Q: What does r²SCAN+SOC give for Rb3Ag3Sb2 (R-3m)?
A: The volume is 34 Å^3/atom.

Task: estimate the r²SCAN result for Y2TaNbSi2 (P-4m2).
Answer: volume 21 Å^3/atom

Task: estimate the r²SCANh result for Sr7Pb2Ta2N6 (C2).
Answer: volume 24 Å^3/atom

Q: What does GGA-PBEsol give for NbAu3 (P6_3/mmc)?
A: The volume is 17 Å^3/atom.

Q: What does r²SCAN give for Sr2MnPt4Ge3 (P-4m2)?
A: The volume is 20 Å^3/atom.

Task: estimate the rVV10 result for α-O (C2/m) (at 3 gigapascals).
Answer: volume 13 Å^3/atom

Task: estimate the r²SCAN+D3(BJ) result for BNH2 (P43212).
Answer: volume 9 Å^3/atom
Experimentally, it has a volume of 10.14 Å³/atom (diffraction).

Q: What does HSE06 give for YSiGe (P6/mmm) (1 + 1 superlattice)?
A: The volume is 20 Å^3/atom.